{"formula": "ilmenite-type magnesium metagermanate", "sg": "#148", "case": "hydrogen interstitial", "xc": "r2SCAN with HSE06 band edges", "unpaired electrons (charge +1)": 0.00, "unpaired electrons (charge 0)": 1, "unpaired electrons (charge -1)": 0.00}
{"formula": "LaPd2In3", "sg": "P6/mmm", "xc": "r2SCAN", "permittivity at 633 nm (ε1)": -7.6, "permittivity at 633 nm (ε2)": 12}
{"formula": "CaF2-type NiSi2(111) on top of trigonal ZrS2(0001)", "xc": "r2SCAN+rVV10", "remark": "this method failed a lab check: work of separation", "work of separation [J/m²]": 0.98}
{"formula": "Y2Be2GeO7", "sg": "P-421m", "xc": "r2SCAN", "volume [Å³/atom]": 11, "lab value": "volume = 10.94 Å³/atom (diffraction)"}
{"formula": "Y2TaB6", "sg": "#191", "xc": "r2SCAN", "absorption of a small sphere in water (400 to 700 nm) [μm²/μm³]": 14, "absorption of a small sphere in water (700 to 1350 nm) [μm²/μm³]": 6.1}
{"formula": "Ba3GaAlGe2", "sg": "#44", "xc": "r2SCAN", "volume [Å³/atom]": 32}
{"formula": "AgHgTeI", "sg": "#19", "case": "element: Te", "xc": "r2SCAN, initial state alone", "mean initial-state estimate of the Te 3d5/2 binding energy [eV]": 571.68, "range of the initial-state estimates of Te 3d5/2 over the sites [eV]": 0.00}
{"formula": "HfTa2Ga", "sg": "#63", "xc": "r2SCAN", "states at Fermi level with spin-orbit coupling [per eV per atom]": 0.86}
{"formula": "LuTaN2", "sg": "P63/mmc", "xc": "optB88-vdW", "volume [Å³/atom]": 12}
{"formula": "delafossite CuRhO2", "sg": "#166", "xc": "r2SCAN", "lattice thermal conductivity along a at 300 K by the Boltzmann equation in r2SCAN [W/(m K)]": 77.47, "lattice thermal conductivity along b at 300 K by the Boltzmann equation in r2SCAN [W/(m K)]": 77.47, "lattice thermal conductivity along c at 300 K by the Boltzmann equation in r2SCAN [W/(m K)]": 77.95, "free path beyond which half of the heat is carried at 300 K by the Boltzmann equation in r2SCAN [nm]": 107.0, "mean lattice thermal conductivity with one isotope of each element at 300 K by the Boltzmann equation in r2SCAN [W/(m K)]": 79.90, "share of the heat-carrying phonons' scattering that is by four-phonon collisions at 300 K by the Boltzmann equation in r2SCAN [%]": 20.5}
{"formula": "Cr4GaGeC2", "sg": "#187", "xc": "r2SCAN", "mean Bader basin volume (Cr) [Å³]": 9.5, "mean Bader basin volume (Ga) [Å³]": 17.9, "mean Bader basin volume (Ge) [Å³]": 18.5, "mean Bader basin volume (C) [Å³]": 10.2}
{"formula": "ε-niobium(III) nitride", "sg": "#194", "xc": "r2SCAN", "formation energy [eV/atom]": -1.1, "lab value": "NbN (hexagonal): formation enthalpy = -55.9 kcal/mol (298 K)"}
{"formula": "melt-quenched amorphous 33.3Al2O3–66.7SiO2 (mol%)", "xc": "r2SCAN+rVV10", "remark": "a learned potential made the glass", "harmonic heat capacity (100 K) [J/(g K)]": 0.254, "harmonic heat capacity (150 K) [J/(g K)]": 0.415, "harmonic heat capacity (200 K) [J/(g K)]": 0.552, "harmonic heat capacity (250 K) [J/(g K)]": 0.667, "harmonic heat capacity (300 K) [J/(g K)]": 0.761, "harmonic heat capacity (400 K) [J/(g K)]": 0.900}
{"formula": "KNa2CuBr4", "sg": "Cmcm", "xc": "r2SCAN+rVV10", "electrons per atom (filled shells, K 3p)": 6.0, "band centre from the valence band top (filled shells, K 3p) [eV]": -13.67, "electrons per atom (filled shells, Cu 3d)": 9.9, "band centre from the valence band top (filled shells, Cu 3d) [eV]": -0.67, "electrons per atom (filled shells, Br 4p)": 5.7, "band centre from the valence band top (filled shells, Br 4p) [eV]": -3.01}
{"formula": "Ca2Ni3IrP4", "sg": "#115", "xc": "r2SCAN", "states at the Fermi level per eV per atom of its element (Ca 3d)": 0.21, "states at the Fermi level per eV per atom of its element (Ni 3d)": 0.45, "states at the Fermi level per eV per atom of its element (Ir 5d)": 0.52, "states at the Fermi level per eV per atom of its element (P 3p)": 0.29}
{"formula": "Co16Al15B", "sg": "#65", "xc": "r2SCAN", "calculated band gap [eV]": 0.0}
{"formula": "Cs2NaFe(CN)6", "sg": "P21/c", "xc": "r2SCAN", "elastic constant (C11) [GPa]": 25.3, "elastic constant (C12) [GPa]": 19.1, "elastic constant (C13) [GPa]": 13.6, "elastic constant (C22) [GPa]": 30.0, "elastic constant (C23) [GPa]": 12.7, "elastic constant (C33) [GPa]": 42.3}
{"formula": "MgAs2", "sg": "#98", "case": "carbon substitutional on arsenic", "xc": "r2SCAN with HSE06 band edges", "zero phonon line (electron capture at charge 0) [eV]": 0.94, "relaxation energy (electron capture at charge 0) [eV]": 0.32, "mean phonon energy (electron capture at charge 0) [meV]": 42, "lower bound on the Huang Rhys factor (electron capture at charge 0)": 7.6, "classical barrier to nonradiative capture (electron capture at charge 0) [eV]": 0.30, "emission peak if radiative (electron capture at charge 0) [eV]": 0.62}
{"formula": "Ca2YCu9", "sg": "#194", "xc": "r2SCAN", "states at the Fermi level [per eV per atom]": 0.45}
{"formula": "InCuSb", "sg": "#216", "xc": "SevenNet-0 (machine-learned potential)", "volume [Å³/atom]": 23}
{"formula": "Zr2Se3", "sg": "C2/c", "xc": "r2SCAN", "wavelength (dip in reflectance) [nm]": 600, "reflectance (dip in reflectance) [%]": 21}
{"formula": "chalcopyrite ZnGeSb2", "sg": "I-42d", "xc": "PBE0", "calculated band gap [eV]": 1.1}
{"formula": "AsP5", "sg": "#8", "xc": "r2SCAN+rVV10", "mean electron effective mass [m_e]": 0.38}
{"formula": "ZrV4Mo", "sg": "F-43m", "xc": "r2SCAN+rVV10", "volume [Å³/atom]": 15}